First-principles data

Ge$_7$S$_2$Se$_2$Te$_3$ (R-3m, #166) by HSE12 -> calculated minimum vertical band gap 0.610 eV
Zn$_2$SiGePAs$_3$ (P1, #1) by r²SCAN -> calculated minimum vertical band gap 1.373 eV
MgIn2Se4 (I-42m) by WC -> calculated minimum vertical band gap 0.936 eV
Sr$_2$AuAsO$_6$ (C2/m, #12) by SCAN -> calculated minimum vertical band gap 2.103 eV
C6H12N2O8 (P-1) by HSE06+D3 -> calculated minimum vertical band gap 5.494 eV
MgPb$_3$S$_2$Se$_2$(10-10) surface (R-3m, #166), 5.9 Å thin film by HSE06 -> calculated minimum vertical band gap 1.530 eV
ε-InSe, under biaxial strain of +2.4% in the (0001) plane, other dimensions fixed by HSE06+D3(BJ) -> calculated minimum vertical band gap 0.790 eV; vs expt.: unstrained InSe (P-6m2): band gap = 1.31 eV (4 K, near-band-edge photoluminescence peak)
defect chalcopyrite HgGa$_2$Se$_4$ (I-4, #82) by PBE0@PBE -> calculated minimum vertical band gap 2.409 eV; vs expt.: smallest direct gap = 1.95 eV (thiogallate, 300 K, optical)
ZnGe4O9 (C2) by r²SCAN -> calculated minimum vertical band gap 2.964 eV
Hf$_2$Zr$_2$S$_3$Se$_5$ (P3m1, #156), biaxial ε$_∥$ = -1.5%, (0001) plane by HSE06+D3(BJ) -> calculated minimum vertical band gap 1.537 eV, E$_{strain}$ 5.349 meV per atom, direction-averaged in-plane stress σ$_{ip}$ (positive for tension) -2.578 GPa
bridgmanite (MgSiO3) (Pnma) by LDA -> calculated minimum vertical band gap 6.079 eV; vs expt.: MgSiO3 (enstatite, Pbca): band gap = 8.8 eV (300 K, normal-incidence specular reflectance)
tetragonal CHN, at 4 GPa by PBE0 -> calculated minimum vertical band gap 8.479 eV
MgZn$_2$N$_2$ (P-3m1, #164), biaxial ε$_∥$ = +1%, (0001) plane by sX-LDA -> calculated minimum vertical band gap 1.232 eV
AlBN2 (P-4m2), at 10 GPa by LAK -> calculated minimum vertical band gap 4.069 eV
CaZnOS (P6$_3$mc, #186), -1.5% uniaxial strain parallel to [11-20] by r²SCAN+D3(BJ) -> calculated minimum vertical band gap 3.433 eV; vs expt.: unstrained CaZnOS (P63mc): band gap = 3.7 eV (experimental value quoted from Sambrook et al. 2007)
ZrPtGe (F-43m), -1.5% biaxial strain in the (001) plane by DD-r²SCANH -> calculated minimum vertical band gap 2.381 eV